PtCa₂Ge [#11] by DFT (r2SCAN) => volume 24.8 Å³/atom
ZnCdNa₄Si₄O₁₂ [#5] by DFT (r2SCAN) => volume 13.2 Å³/atom
B2 PbSe, at p = 2 GPa by GFN1-xTB (tight binding) => volume 22.4 Å³/atom [experiment: PbSe (Fm-3m) at ambient pressure: volume = 28.67 Å³/atom (298 K, diffraction)]
zeta′-SnAu₅, ε_[0001] = +0.75%, uniaxial by CHGNet 0.3.0 (machine-learned potential) => volume 19.1 Å³/atom [experiment: unstrained SnAu5 (R32): volume = 17.88 Å³/atom (diffraction)]
C₁₀H₁₇BN₄O₅ [#4] by r²SCAN+rVV10 => volume 8.5 Å³/atom
Ru₄EuB₄ [#142] by DFT (r2SCAN) => volume 11.7 Å³/atom
CaLaPt2Ni6B2 [P6/mmm], -1% biaxial strain in the (0001) plane by PET-OMat-S (machine-learned potential) => volume 13.5 Å³/atom
NiBa₂P₂ [#139], at p = 1 GPa by DFT (r2SCAN) => volume 31.0 Å³/atom
Sr₇Ag₈SnAs₈O₃₂ [#1] by hybrid DFT (HSE06) => volume 15.2 Å³/atom
CuSr [#194] by DFT (PBEsol) => volume 29.8 Å³/atom
Bi₃YO₆ [#148] by DFT (r2SCAN) => volume 17.3 Å³/atom
Os₃Tc₂C [#187] by DFT (r2SCAN) => volume 12.6 Å³/atom